{"formula": "tetragonal Li2Zn2AsP", "sg": "No. 115", "xc": "r²SCAN", "Debye temperature from elastic constants [K]": 451.6}
{"formula": "stishovite (silicon(IV) oxide)", "case": "at 4 GPa", "xc": "GGA-PBEsol", "Debye temperature from elastic constants [K]": 1180, "measured": "SiO2 (stishovite, P42/mnm) at ambient pressure: Debye temperature 1217 K (298 K, from elastic constants, from room-temperature elastic moduli)"}
{"formula": "orthorhombic InGaBN3", "sg": "No. 44", "xc": "PET-OMat-S (machine-learned potential)", "Debye temperature from elastic constants [K]": 517.1}
{"formula": "IrRhAg2", "sg": "P3m1", "xc": "GGA-PBEsol", "Debye temperature from elastic constants [K]": 307.5}
{"formula": "hexagonal diamond elemental silicon", "sg": "No. 194", "xc": "GGA-PBEsol", "Debye temperature from elastic constants [K]": 621.4, "measured": "Si (Fd-3m): Debye temperature 630 K (approximate, rounded value)"}
{"formula": "tetragonal HfTaC2", "sg": "No. 123", "case": "1 + 1 superlattice", "xc": "GGA-PBEsol", "Debye temperature from elastic constants [K]": 574.8}
{"formula": "cubic CdIn2", "sg": "No. 225", "xc": "GGA-PBEsol", "Debye temperature from elastic constants [K]": 105.3}
{"formula": "hcp Li", "sg": "P63/mmc", "xc": "GGA-PBEsol", "Debye temperature from elastic constants [K]": 388.0, "measured": "Debye temperature 355 K (hcp, calorimetric, low-temperature limit)"}
{"formula": "trigonal HfNbSi", "sg": "No. 156", "xc": "r²SCAN", "Debye temperature from elastic constants [K]": 295.6}
{"formula": "rhombohedral HfNbB2", "sg": "No. 166", "xc": "GGA-PBEsol", "Debye temperature from elastic constants [K]": 513.7}
{"formula": "MgSe", "sg": "Cmc21", "xc": "PET-OMAD-S (machine-learned potential)", "Debye temperature from elastic constants [K]": 210.5}
{"formula": "rock-salt SnAs", "sg": "Fm-3m", "xc": "GGA-PBEsol", "remark": "doubtful", "Debye temperature from elastic constants [K]": 272.1, "measured": "Debye temperature 204 K (single crystal, calorimetric, T^3 term of low-temperature specific heat)"}
{"formula": "Y2BiSb", "sg": "P4/mmm", "xc": "GGA-PBE", "Debye temperature from elastic constants [K]": 234.2}
{"formula": "hcp lutecium", "xc": "GGA-PBEsol", "Debye temperature from elastic constants [K]": 199.9, "measured": "Debye temperature 159 K (293 K, calorimetric)"}
{"formula": "rhombohedral HfZrC", "sg": "No. 160", "xc": "GGA-PBEsol", "Debye temperature from elastic constants [K]": 368.5}
{"formula": "L12 NbRh3", "xc": "GGA-PBEsol", "Debye temperature from elastic constants [K]": 511.7}